Simulation summary

Ca3NSb in Pm-3m, uniaxial strain ∥ [001]: -1.6% by RPBE → conduction-band effective mass 0.18 mₑ
ScGaAl2N4 in P4mm by PBEsol (remark: doubtful) → conduction-band effective mass 0.22 mₑ
CdSnI4 in R-3m by r2SCAN → conduction-band effective mass 0.49 mₑ
MgGeN2 in R-3m, +1.5% biaxial strain in the (0001) plane by PBEsol → conduction-band effective mass 0.40 mₑ
AlBAs2 in P-4m2, +2% biaxial strain parallel to (001), zero out-of-plane strain by PBEsol (remark: doubtful) → conduction-band effective mass 0.21 mₑ
α-Ga2O3 by vdW-DF-cx → conduction-band effective mass 0.22 mₑ [observed: Ga2O3 (alpha (corundum, rhombohedral), R-3c): electron mass = 0.297 m_e (film, in the basal plane, infrared ellipsometry)]
w-BN in P63mc, +1.5% shear strain between [11-20] and [0001] by revPBE → conduction-band effective mass 0.43 mₑ
cubic antiperovskite AuK3O, -0.5% biaxial strain parallel to (001) by PBEsol (remark: doubtful) → conduction-band effective mass 0.34 mₑ
LiKTe in P4/nmm, 2 GPa by vdW-DF-C09 → conduction-band effective mass 0.24 mₑ
In2ZnSe4 in P21/m by r2SCAN → conduction-band effective mass 0.14 mₑ
InP, +2% biaxial strain parallel to (111), zero out-of-plane strain by r2SCAN → conduction-band effective mass 0.06 mₑ [observed: unstrained InP (F-43m): electron mass = 0.077 m_e (at Γ)]
SnCa3S4 in Pm-3m by r2SCAN+rVV10 → conduction-band effective mass 0.23 mₑ
VCaAsO6 in Cm, -1% biaxial strain parallel to (001) by LDA (remark: doubtful) → conduction-band effective mass 4.21 mₑ
AlIn2BO6 in R32 by revTPSS → conduction-band effective mass 0.31 mₑ
rutile GeO2 in P42/mnm, at 8 GPa by PBEsol → conduction-band effective mass 0.25 mₑ
GaScYN3 in P3m1, fixed YScInN3 cell by PBE+SOC → conduction-band effective mass 0.39 mₑ